Simulation summary

cubic Sc2O3 (Ia-3), F on O's site next to a vacancy of Sc / PBE0 (remark: the host may rearrange around F_O–v_Sc(+1)) / association energy (isolated defects minus complex) for F<sub>O</sub><sup>1+</sup> + V<sub>Sc</sub><sup>0</sup> -> (F<sub>O</sub>-V<sub>Sc</sub>)<sup>1+</sup> 0.84 eV
Cu2ZnSiSeS3 (Cm), electrons / r2SCAN + spin-orbit coupling / maximum PF/τ at 300 K 5.5 ×10¹⁰ W/(m K² s) / maximum PF/τ at 600 K 23 ×10¹⁰ W/(m K² s) / maximum PF/τ at 900 K 50 ×10¹⁰ W/(m K² s)
F6 Na2 Th1 (P321, #150), electrons / HSE06 + spin-orbit coupling / maximum PF/τ at 300 K 3.2 ×10¹⁰ W/(m K² s) / maximum PF/τ at 600 K 4.5 ×10¹⁰ W/(m K² s) / maximum PF/τ at 900 K 4.6 ×10¹⁰ W/(m K² s)
Ca2 Co1 O6 Sc1 (P2<sub>1</sub>/c, #14) / r2SCAN+U / formation energy relative to the convex hull 99 meV/atom / mass density 4.17 g/cm^3
Ag1 Br3 Ge1 H3 P1 (Pc, #7) / HSE06 / magnetic moment 0.00 μB per atom
Be1 Hg1 Mg2 S4 (R3m, #160) / PBEsol / frequency of the lowest Γ-point optical mode (negative values denote imaginary frequencies) 15.69 cm-1
monoclinic ZrO<sub>2</sub> (P2<sub>1</sub>/c, #14) / r2SCAN / frequency of the strongest Raman-active phonon 467 cm-1 / area percentage of the strongest Raman peak 17 / Raman scattering efficiency S of the strongest mode 150 ×10⁻⁹ per cm per sr / spectrally integrated Raman efficiency (all bands) 890 ×10⁻⁹ per cm per sr / isotropic average of the electronic dielectric tensor 4.85 [measured: ZrO2 (phase not stated): electronic permittivity = 4.8 (refractive index squared)]
Fe5Co2Al7 (P4/mmm) / r2SCAN / incompressibility 147 GPa
B1 O9 Tb3 W1 (P6<sub>3</sub>, #173), nitrogen at the oxygen position, site 6c at 0.13 0.62 0.22 / r2SCAN with HSE06 band edges (remark: 4f levels left out) / acceptor ionization energy (0/1-) 1.98 eV / (0/1-) CTL below the CBM 2.89 eV
LiNbO3-type MgTiO<sub>3</sub> / r2SCAN (remark: doubtful) / m<sub>e</sub>* 1.87 m0
Cu2 Mg1 S1 Se3 Si1 (Cm, #8) / r2SCAN / maximum Pockels coefficient r<sub>max</sub> 1.35 pm/V / maximum n³r 25.0 pm/V / largest n³r divided by the dielectric constant along the field 2.75 pm/V
Cr3B4 (Immm) / LAK / formation energy from the elements -0.30 eV per atom [measured: formation enthalpy = -281.2 kJ/mol (orthorhombic, 298 K)]
Sc3PdO, (100) film, about 9 Å thick (on the ordered crystal's own axes), with Lu for the outermost Sc / HSE06 / calculated electronic band gap 0.00 eV
Cu2 Ir1 Sc8 (C2/m, #12) / r2SCAN / resistivity–mean free path product along the worst axis 68.4 ×10⁻¹⁶ Ω m²
beta-Co / LDA / elastic stiffness constant C<sub>12</sub> 212.2 GPa / elastic stiffness constant C<sub>44</sub> 181.7 GPa / largest on-site spin moment 1.554 Bohr magnetons / polycrystalline Poisson's ratio ν (Hill average) 0.292 / v<sub>L</sub> (polycrystal) 6.654 km/s / aggregate shear-wave velocity V<sub>S</sub> 3.606 km/s [measured: C12 = 160 GPa (298 K), C44 = 92 GPa (298 K), Poisson's ratio = 0.337 (β (fcc), 298 K); Co (P63/mmc): longitudinal speed of sound = 5.88 km/s (293 K), transverse speed of sound = 3.049 km/s (298 K); Co (cubic close-packed (fcc), nanocrystalline, Fm-3m): ordered moment = 1.8 μB (film, 21.6 nm, for Co, 300 K, SQUID magnetometry)]
Ra1 S5 Si2 (I-42d, #122) / HSE06 / calculated electronic band gap 4.00 eV
cubic PbSe(110)/cubic Cu<sub>3</sub>TaS<sub>4</sub>(110) heterojunction / r2SCAN+rVV10 with HSE06 band edges / VBO (film − the substrate) 0.574 eV / CBO (film − the substrate) -1.96 eV
Gd7LuO12 (I212121) / r2SCAN and HSE06 / stiffness matrix element C<sub>11</sub> 210 GPa / stiffness matrix element C<sub>12</sub> 111 GPa / stiffness matrix element C<sub>13</sub> 111 GPa / stiffness matrix element C<sub>22</sub> 212 GPa / stiffness matrix element C<sub>23</sub> 111 GPa / stiffness matrix element C<sub>33</sub> 212 GPa
Sc4Pd2PtAg (R-3m) / r2SCAN / average interband ε₂ between 800 and 2500 nm 22
Bi2 S1 Se2 (R-3m, #166), gap: G0W0, wavelength: 365, period: 100, width: 30, height: 150 / r2SCAN with the gap of G0W0 from r2SCAN, with independent particles / refractive index n of the film at 365 nm 4.73 / film extinction coefficient at 365 nm 3.49
Ca2 Pt3 Si4 Ta1 (P-4m2, #115), neutral silicon-site vacancy (site 2 of 3), 40-atom cell / TM / DOS within ~0.4 eV of E<sub>F</sub> 0.467 states/eV per atom
Cs3 Ge1 Se3 (C2/m, #12) / r2SCAN+rVV10 / number of 5p electrons per cesium atom in filled states 6.0 / occupied Cs 5p band centre relative to the VBM -8.28 eV / number of 4s electrons per germanium atom in filled states 1.3 / occupied Ge 4s band centre relative to the VBM -8.66 eV / number of 4p electrons per germanium atom in filled states 2.3 / number of 4p electrons per selenium atom in filled states 5.0
Cr1 Na1 O4 Rb2 (P2<sub>1</sub>, #4) / r2SCAN+U / formation energy relative to the convex hull 0.0 meV/atom / mass density 3.69 g/cm^3
Ca2AgBiSe4 (P2/m) / r2SCAN+rVV10 / stiffness matrix element C<sub>46</sub> 8.4 GPa
Co1 Na3 O3 (P-1, #2) / r2SCAN+U / max. atomic-sphere spin moment m<sub>s</sub> 2.75 Bohr magnetons
Au4 Cu3 Zn1 (I4/mmm, #139) / HSE06 / formation energy from the elements -0.14 eV per atom
Ba6 Mg5 Sr1 (Immm, #71) / r2SCAN / Bader partial charge averaged over Ba sites 0.85 e / Bader partial charge averaged over Sr sites 0.69 e / Bader partial charge averaged over Mg sites -1.16 e
Ag2 B2 Hf1 O6 (C2/m, #12) / r2SCAN / formation energy from the elements -2.22 eV per atom
Au2 In2 Pb1 Sb1 (R3m, #160) / r2SCAN / frequency of the lowest Γ-point optical mode (negative values denote imaginary frequencies) 25.13 cm-1
Ba2 Cu3 O8 Pb2 Y1 (P222<sub>1</sub>, #17) / r2SCAN shifted to the HSE06 gap / calculated optical absorption onset relative to E<sub>g</sub> 0.02 eV / direct optical absorption onset E<sub>onset</sub> at 10 μm⁻¹ 2.91 eV / optical absorption coefficient for vertical transitions at a wavelength of 589 nm 1.8 per μm / η<sub>max</sub> of an ideal 0.5 μm thick solar cell (direct transitions only) 17.4 %
SrLuPt2Ga2 (P-3m1) / MACE-MPA-0 (machine-learned potential) / frequency of the lowest Γ-point optical mode (negative values denote imaginary frequencies) 58.16 cm-1
stannite Cu<sub>2</sub>ZnGeSe<sub>4</sub> (I-42m, #121), +3.6% shear strain between [001] and [100] / LDA / calculated electronic band gap 0.00 eV [measured: unstrained Cu2ZnGeSe4 (tetragonal): band gap = 1.63 eV]